First-principles data

r2SCAN+rVV10 predicts that a HfSe₃/SiH heterobilayer has a binding energy Eb of 9.70 meV Å⁻², an interlayer separation of 2.78 Å and an interface dipole of -0.0422 eV.
r2SCAN+D3(BJ) gives UWC₂ (Pnma, #62) a theoretical bandgap energy of 0.00 eV.
r2SCAN+U predicts that Ca₂Ni₃O₈ (C2/m, #12) has a mean atoms-in-molecules (AIM) charge on Ca of 1.61 e, a mean atoms-in-molecules (AIM) charge on Ni of 1.56 e and a mean atoms-in-molecules (AIM) charge on O of -0.99 e.
DFT-r2SCAN gives FeRhIr (P3m1, #156) a mean ε2 over 800–2500 nm (interband only, no Drude term) of 74.
DFT-r2SCAN gives InBr (Cmcm, #63) a mean atomic volume of 32.5 A^3/atom. In experiments on it, the volume is 32.67 Å³/atom (diffraction).
r2SCAN+U+rVV10 predicts that Na₂BaMnI₆ (R3, #146) has a basal-plane hole effective mass of 8.8 mₑ and a hole effective mass along the c axis of 30 mₑ.
r2SCAN+U gives Sr2UNpO6 (P21/c) an E_hull of 10 meV atom⁻¹ and a mass per unit volume of 7.75 g/cm³.
DFT-r2SCAN predicts that ScCoSn (Cmcm, #63) has a Fermi-level density of states of 0.58 per eV per atom.
LAK gives AlV4S8 (F-43m) a spin moment of vanadium of 1.60 μ_B.
DFT-r2SCAN predicts that a C49 TiGe₂(010) slab (top layer Ge, then Ti) has a change in distance of the outermost Ge atoms from the slab midplane on relaxation of -0.06 Å.
RPA+ on r2SCAN's orbitals predicts that Liᵢ migration in La₂O₃ (hexagonal, q = +1) (remark: The lowest form's or the saddle's largest moves, in the smaller cell and then in HSE06, add up to over 0.8 Å, so HSE06's value is less sure; this method missed its lab check) has a migration barrier in the (0 0 1) plane of 0.47 eV.
PET-MAD-S 1.6 (machine-learned potential) predicts that HfAsN (P4/nmm, #129) has a minimum optical phonon frequency ω_min at the Γ point (imaginary modes negative) of -156.8 cm^-1.